Crystal	Space group	Case	Method	Remark	Result	experimental value
T-YTaO<sub>4</sub>	-	Y-on-Ta antisite defect (YTa), under the most favorable growth conditions for the defect	r2SCAN with HSE06 band edges	further charges may be stable	formation energy with Fermi level at valence band top (charge 0) 3.15 eV; formation energy with Fermi level at valence band top (charge -1) 4.32 eV; formation energy with Fermi level at valence band top (charge -2) 5.54 eV	-
Sc<sub>2</sub>Te	Pnma	(001) facet	r2SCAN+rVV10	-	work function 3.64 eV	-
Na<sub>2</sub>CaZrSi<sub>2</sub>O<sub>7</sub>F<sub>2</sub>	P2<sub>1</sub>/c	F vacancy (VF), Wyckoff 4e, x = 0.13, y = 0.61, z = 0.52	HSE06	-	transition level above valence band (+1/0) 5.42 eV; transition level below conduction band (+1/0) 1.31 eV; transition level above valence band (0/-1) 6.71 eV; transition level below conduction band (0/-1) 0.03 eV	-
CeHf<sub>3</sub>O<sub>8</sub>	P-1	-	HSE06	-	net magnetic moment 0.00 μB/atom	-
largely disordered La<sub>3</sub>Zr/HfSiO<sub>4</sub> stack	-	-	r2SCAN	a learned potential made the glass; this method failed its lab check	effective work function 3.655 eV	-
Na<sub>2</sub>ThAs<sub>2</sub>	P-3m1	-	PBEsol	-	elastic constant C33 56.38 GPa; elastic constant C44 27.20 GPa; Poisson's ratio (Hill average) 0.243; longitudinal speed of sound in a polycrystal 3.857 km/s; transverse speed of sound in a polycrystal 2.247 km/s; elastic Debye temperature 251.0 K	-
Ni(C<sub>2</sub>H<sub>8</sub>N<sub>2</sub>)(C<sub>2</sub>O<sub>4</sub>)	C2/m	-	r2SCAN+rVV10	-	energy above hull 88 meV/atom; cohesive energy 4.60 eV/atom; density 2.19 g/cm³	-
LiGdCr<sub>2</sub>O<sub>8</sub>	I-4m2	-	r2SCAN	-	mean spins with what they induce (Gd) 7 μB	-
antiperovskite K<sub>3</sub>AuO	-	(210) facet, K<sub>2</sub>O-terminated, with KAu beneath, from the bulk band edges	r2SCAN+rVV10	-	surface electron affinity 1.97 eV	-
Li<sub>2</sub>HfI<sub>6</sub>	R-3	-	rVV10	-	lowest optical phonon at the zone centre (negative if imaginary) 50.85 cm⁻¹	-
LaIn2	Fd-3m	-	r2SCAN	-	field gradient Vzz (La) 0.00 ×10²¹ V/m²; field gradient Vzz (In) 9.62 ×10²¹ V/m²; field gradient's asymmetry (In) 0.00; quadrupole coupling size (In) 180 MHz; highest NQR line (In) 29.9 MHz	-
Zr<sub>6</sub>PdAl	I4/mmm	-	r2SCAN	-	field gradient Vzz (Pd) -0.03 ×10²¹ V/m²; field gradient Vzz (Al) -2.06 ×10²¹ V/m²; field gradient's asymmetry (Al) 0.00; quadrupole coupling size (Al) 7.32 MHz; highest NQR line (Al) 2.20 MHz	-
Ba<sub>4</sub>(CN<sub>2</sub>)N<sub>2</sub>	Pnma	-	r2SCAN	-	electrons per atom (filled shells, Ba 5p) 5.9; band centre from the valence band top (filled shells, Ba 5p) -12.69 eV; electrons per atom (filled shells, C 2p) 2.0; band centre from the valence band top (filled shells, C 2p) -6.45 eV; electrons per atom (filled shells, N 2p) 4.4; band centre from the valence band top (filled shells, N 2p) -2.18 eV	-
Pt5Ge	P-1	-	HSE06	-	volume 15.2 Å³/atom	-
CoAlO2(OH)2	Pm	-	r2SCAN+rVV10	-	density 4.12 g/cm³; energy above competing phases 15 meV/atom; cohesive energy 5.00 eV/atom	-
SiO<sub>2</sub>	Ibam	-	GW (G0W0 from r2SCAN)	-	computed least direct gap 9.80 eV; quasiparticle weight at valence top 0.82; quasiparticle weight at conduction bottom 0.88	SiO2 (P42/mnm): optical gap = 8.75 eV (single crystal, 290 K, optical absorption threshold)